Computed values

compound & symmetry & system & theory & remark & result & experimental value \\
\hline
PuBaK2Br8 & P2/m & - & r²SCAN+U & - & electric field gradient Vzz at K 1.89 ×10²¹ V/m²; asymmetry parameter η of the K EFG tensor 0.05; modulus of the potassium nuclear quadrupole coupling e²Qq/h 2.76 MHz; highest-frequency K NQR line 1.38 MHz; electric field gradient Vzz at Ba -13.3 ×10²¹ V/m²; asymmetry parameter η of the Ba EFG tensor 0.77 & - \\
IrNi3Mg2 & R-3m & - & r2SCAN meta-GGA & - & formation energy per atom -0.23 eV atom⁻¹ & - \\
Al3MnLa2 & R-3m & - & r²SCAN with spin–orbit coupling & - & magnetocrystalline anisotropy coefficient -0.23 MJ/m³; magneto-crystalline anisotropy energy E_MCA -0.19 meV per magnetic atom; magnetization due to electron spin 0.34 T & - \\
C7H14CdN2O11P2 & P-1 & - & r²SCAN+rVV10 & - & energy above the convex hull 146 meV per atom; atomization energy per atom 4.61 eV atom⁻¹; D_calc 2.37 g/cc & - \\
ZnNi4Co2 & C2/m & - & r2SCAN meta-GGA & - & worst-axis resistivity scaling figure of merit ρ0 × λ 10.4 ×10⁻¹⁶ Ω m²; transport spin polarization Pt 75 % & - \\
Ga2ZnPdSc4 & R-3m & - & r2SCAN meta-GGA & - & N(EF) 0.45 per eV per atom & - \\
VAg3Se2S2 & Cmm2 & - & r²SCAN and r²SCAN+rVV10 & - & maximum polar-mode LO frequency ωLO 408 cm⁻¹ & - \\
PaLiNaS3 & P21/m & - & r2SCAN meta-GGA & - & effective mass of electrons along the crystallographic a axis 8.7 m0; electron effective mass along b 25 m0 & - \\
ammoniated mercury (Hg(NH2)Cl) & Pmma & (001) surface & band alignment in G0W0 (on r²SCAN's bands) & about 0.5 eV less on a face of like energy & surface ionisation potential of the most stable crystal face from one-shot GW 7.57 eV; surface electron affinity χ at the G_0W_0 level 2.81 eV & - \\
gallium antimonide (GaSb) & - & iron at an interstitial site & r²SCAN+rVV10 with HSE06 band edges & further charges may be stable & 0–0 transition energy for hole capture starting from charge state 0 0.63 eV; dFC (hole capture, initial charge state 0) 0.13 eV; average phonon energy for hole capture in charge state 0 20 meV; S (Huang–Rhys, lower bound) for h⁺ capture at q = 0 6.5; ΔEb (classical, nonradiative hole capture, q = 0) 0.50 eV; photoluminescence peak energy for radiative recombination of a valence-band hole with the defect in charge state 0 0.51 eV & - \\
Mg2Pt4B & Cmmm & -1% biaxial strain in the (001) plane & HSE06 hybrid DFT & doubtful: differences from other cells or methods may come from unequal k-meshes, smearings or other settings & near-Fermi-level density of states (DOS, window half-width ≈ 0.2 eV) 0.223 states/eV per atom & - \\
silver lanthanum molybdate (LaAgMo2O8) & I-4 & - & r2SCAN meta-GGA & - & isochoric specific heat capacity (298 K) 0.407 J g⁻¹ K⁻¹ & - \\
Sc2Se2S & C2/m & - & HSE06 with spin–orbit coupling & - & intrinsic conductivity normalised by the relaxation time τ at 900 K 0.0013 ×10¹⁸ per Ω m s & - \\
MoMgNaF6 & P-31c & - & r²SCAN+U & - & magnetization M 0.33 μ_B/atom & - \\
antiperovskite Sr3SnO & Pm-3m & - & r2SCAN meta-GGA & - & minimum optical phonon frequency ω_min at the Γ point (imaginary modes negative) 82.25 cm⁻¹ & - \\
SrCuN & Pnma & - & r²SCAN shifted to the HSE06 gap & - & computed excess of the optical onset over the energy gap 0.09 eV; lowest photon energy with direct absorption coefficient α_dir ≥ 10 μm⁻¹ 1.94 eV; direct-transition absorption coefficient α(589 nm) 16 per μm; ideal solar cell efficiency for a 0.5 μm thick absorber with direct absorption only 29.9 % & - \\
La2GeRuO8 & C2 & - & r2SCAN meta-GGA & - & effective mass of electrons along the crystallographic a axis 1.3 m0; electron effective mass along b 18 m0; electron effective mass perpendicular to the ab plane 40 m0 & - \\
Ni2Sc3Mg & P4/mmm & - & PET-OMat-S (machine-learned potential) & - & average volume per atom 18.5 Å³ per atom & - \\
Y2Rh5AlB2 & P4/mbm & - & r2SCAN meta-GGA & - & CIELAB lightness L* 75; colour parameter a* -2; b* coordinate in CIELAB colour space 3; C*ab 4 & - \\
SnHgS2 & P63mc & - & HSE06 hybrid DFT & - & computed Eg 0.96 eV & - \\
ZnRuTaO6 & P42nm & - & r²SCAN with spin–orbit coupling & - & magnetocrystalline anisotropy coefficient -1.11 MJ/m³; magneto-crystalline anisotropy energy E_MCA -0.69 meV per magnetic atom & - \\
Co2La3CaO8 & Cm & - & r²SCAN+U & - & 46 component of the elastic stiffness tensor in Voigt notation 1.7 GPa & - \\
MgAl2Cl8 & C2/c & - & r²SCAN+rVV10 & - & Al 3p orbital occupancy per atom 1.5; Cl 3p orbital occupancy per atom 5.5; band center ε_3p − E_VBM of occupied Cl states -1.56 eV & - \\
Sr2RhPt3Si4 & P-4m2 & - & r²SCAN+rVV10 & - & formation energy per atom -0.98 eV atom⁻¹ & - \\
C22H12S4 & P-1 & P = 4 GPa & HSE06+D3 & - & length of lattice vector a 5.628 Å; b lattice parameter 7.191 Å; c-axis lattice parameter 17.73 Å; D_calc 1.896 g/cc; average nearest-neighbor distance 1.226 Å; shortest S–X distance (X in the first shell) 1.721 Å & C22H12S4 (P-1): a = 5.929, b = 7.85, c = 18.07 Å (single crystal, 93.2 K, single-crystal X-ray diffraction, on the paper's own axes) \\
InSrLiAs2 & C2/m & - & r²SCAN+rVV10 & - & average Bader charge of Li 0.86 e; average Bader charge of Sr 1.47 e; average Bader charge of In 0.66 e; average Bader charge of As -1.49 e & - \\
CsAg3S2 & C2/m & holes & HSE06 with spin–orbit coupling & - & Seebeck coefficient (1e+18 cm⁻³ doping, 300 K) 590 uV/K; Seebeck coefficient (1e+19 cm⁻³ doping, 300 K) 392 uV/K; Seebeck coefficient (1e+20 cm⁻³ doping, 300 K) 196 uV/K; Seebeck coefficient (1e+21 cm⁻³ doping, 300 K) 51 uV/K & - \\
Bi3InS6 & Cmc21 & (110) surface, ending in S over Bi, from the bulk band edges & r²SCAN+rVV10 & - & surface IP 6.11 eV & - \\
Gd7O12 & R-3 & - & r2SCAN meta-GGA & - & worst-axis resistivity scaling figure of merit ρ0 × λ 52.3 ×10⁻¹⁶ Ω m²; transport spin polarization Pt 100 % & - \\
P-4m2 Si3Ge(112) [diamond structure (110)] on Pnma GdGaO3(001) & - & - & r²SCAN+rVV10 with HSE06 band edges & 4f levels left out & valence band discontinuity ΔEv (positive if higher in Si3Ge) 4.16 eV; conduction band discontinuity ΔEc (positive if higher in Si3Ge) -0.841 eV & - \\
RbScTe2 & R-3m & +1% uniaxial strain along [1-100] & GGA-PBEsol & - & ΔE vs. the undeformed cell 0.446 meV per atom; uniaxial stress (+ tensile, − compressive) 0.437 GPa & - \\
Y2Pd2O7 & Fd-3m & - & r2SCAN meta-GGA & - & energy above the convex hull 0.0 meV per atom; atomization energy per atom 5.45 eV atom⁻¹; D_calc 6.40 g/cc & - \\